Within r2SCAN, Cu$_2$GeO$_4$ [No. 15] (+2.4% uniaxial strain along [100], other dimensions held) (remark: without LO-TO splitting) is found to have a highest phonon wavenumber at q = 0 (without LO–TO splitting) of 758 1/cm.
Within r²SCAN+U, CaCrLaO$_6$V [No. 7] (remark: without LO-TO splitting) is found to have a highest phonon wavenumber at q = 0 (without LO–TO splitting) of 758 1/cm.
Within PET-OMAD-S (machine-learned potential), Hf3TaCN3 [Pmm2] (remark: without LO-TO splitting) is found to have a highest phonon wavenumber at q = 0 (without LO–TO splitting) of 660 1/cm.
Within PET-OMAD-S (machine-learned potential), rock-salt cadmium monoxide (+2.25% uniaxial strain along [001]) (remark: without LO-TO splitting) is found to have a highest phonon wavenumber at q = 0 (without LO–TO splitting) of 281 1/cm. As measured, unstrained CdO (rocksalt, Fm-3m) has a highest zone-centre phonon of 262 cm⁻¹ (infrared measurements).